Calculated properties

Task: estimate the r2SCAN result for Co3Ga (Immm).
Answer: magnetic moment 1.29 μB per atom

Q: What does PBEsol give for ordered Mg0.2Hg0.4Zn0.4Se (R3m)?
A: The formation energy is -0.56 eV per atom.

Q: What does HSE06 give for palmierite-type Ba3Nb2O8 (at 1.5 GPa)?
A: The volume is 17.1 Å³ per atom.
When Ba3Nb2O8 (R-3m) at ambient pressure is measured, the volume is 17.29 Å³/atom (diffraction).

Q: What does r2SCAN give for VPd6Sn (P4/mmm)?
A: The magnetic moment is 0.00 μB per atom.

Q: What does MACE-MPA-0 (machine-learned potential) give for ordered Sn0.4Si0.1Ge0.5 (Imm2) (-3% biaxial strain in the (010) plane)?
A: The lowest optical phonon at the zone centre (negative if imaginary) is 34.11 cm⁻¹.

Task: estimate the r²SCAN with spin–orbit coupling result for holes in Ba6OSe3S2 (C2/m).
Answer: Seebeck coefficient at 900 K (doping 1e+18 per cm³) 749 μV/K, Seebeck coefficient at 900 K (doping 1e+19 per cm³) 551 μV/K, Seebeck coefficient at 900 K (doping 1e+20 per cm³) 356 μV/K and Seebeck coefficient at 900 K (doping 1e+21 per cm³) 178 μV/K

Q: What does LDA give for ZrRuSi (P-62m) (+1.5% uniaxial strain along [11-20])?
A: The calculated band gap is 0.00 eV.
Experiment gives unstrained ZrRuSi (Fe2P type, P-62m) a band gap of 0 eV (a metal, no gap).

Q: What does r2SCAN give for CaYPd2 (P4/mmm)?
A: The resistivity times mean free path along worst axis is 13.0 ×10⁻¹⁶ Ω m².

Q: What does r2SCAN give for CaYO2(O2) (Cm)?
A: The density is 3.84 g/cm³, the energy above competing phases is 104 meV/atom and the cohesive energy is 5.52 eV/atom.

Q: What does r²SCAN+rVV10 give for the (1 0 0) surface plane of CsOH·3H2O (P21/c) (2 H termination above 2 O, from the bulk band edges)?
A: The surface electron affinity is 0.91 eV.

Q: What does r²SCAN+rVV10 give for Sc4Sb3Se (Cmmm)?
A: The magnetic moment is 0.00 μB per atom.

Task: estimate the r2SCAN result for ZrGeO4 (zirconium germanate) (I41/amd).
Answer: strongest infrared line 707 cm-1, strongest infrared line's intensity 2175 km/mol, total infrared intensity 5758 km/mol and highest polar longitudinal frequency 897 cm-1

Task: estimate the r²SCAN+rVV10 with HSE06 band edges result for monoclinic ScNbO4(110) on top of tetragonal InGaAs2(100) [zincblende (110)].
Answer: valence offset (film less substrate) -3.46 eV and conduction offset (film less substrate) 1.12 eV

Q: What does r2SCAN give for LaAl3Ge3 (R-3)?
A: The interband onset is 0.80 eV, the sunlight absorbed by an opaque piece is 53 %, the daylight through a 10 nm film is 24 %, the width of hyperbolic range is 0.00 eV and the mean interband ε2 from 800 to 2500 nm is 8.3.

Task: estimate the r2SCAN result for Sr2GdNbO6 (P21/c).
Answer: electrons per atom (filled shells, Gd 5d) 1.3, band centre from the valence band top (filled shells, Gd 5d) -2.30 eV, electrons per atom (filled shells, Gd 4f) 7.1, band centre from the valence band top (filled shells, Gd 4f) -1.76 eV, electrons per atom (filled shells, Nb 4d) 2.5 and band centre from the valence band top (filled shells, Nb 4d) -3.28 eV

Task: estimate the r²SCAN+rVV10 and r²SCAN result for SnSbBS4 (P21).
Answer: largest shear thickness coupling k2 2.0 %, largest clamped film e31f 0.62 C/m² and largest harvesting figure 0.87 GPa

Task: estimate the AM05 result for BaAgGa3 (I4mm) (+3.38% shear strain between [001] and [100]).
Answer: density of states within about 0.2 eV of the Fermi level 0.417 states/eV per atom

Task: estimate the r2SCAN result for ZrCo5 (F-43m).
Answer: magnetic moment 1.28 μB per atom

Task: estimate the derived from AMSET without the carriers' screening of phonons (r²SCAN's bands fitted to HSE06's, with spin-orbit coupling), and from the phonons' Boltzmann equation (r²SCAN+rVV10) result for Au3AsS3 (P-3m1).
Answer: peak figure of merit with electrons at 600 K for the lattice scaled from 300 K 0.92

Q: What does r2SCAN give for Y4RhIn12 (Im-3m)?
A: The interband ε2 (0.5 eV) is 90, the interband ε2 (0.75 eV) is 57, the interband ε2 (1 eV) is 59, the interband ε2 (1.25 eV) is 38, the interband ε2 (1.5 eV) is 26 and the interband ε2 (2 eV) is 25.

Q: What does r2SCAN give for SrCu2In3 (P6/mmm)?
A: The resistivity times mean free path along worst axis is 15.1 ×10⁻¹⁶ Ω m².

Q: What does HSE06 give for 4H-silver (P63/mmc)?
A: The lowest optical phonon at the zone centre (negative if imaginary) is 44.31 cm⁻¹.

Task: estimate the r²SCAN+rVV10 shifted to the HSE06 gap result for Cs3Hg2Br7 (Cmmm).
Answer: calculated onset above band gap 1.06 eV, onset of direct absorption at 10 per μm 3.55 eV, direct absorption at 589 nm 7.7 per μm and efficiency of an ideal solar cell 0.5 μm thick by direct absorption 7.7 %

Task: estimate the r2SCAN result for Ti2RhZn (P4/mmm).
Answer: formation energy -0.50 eV per atom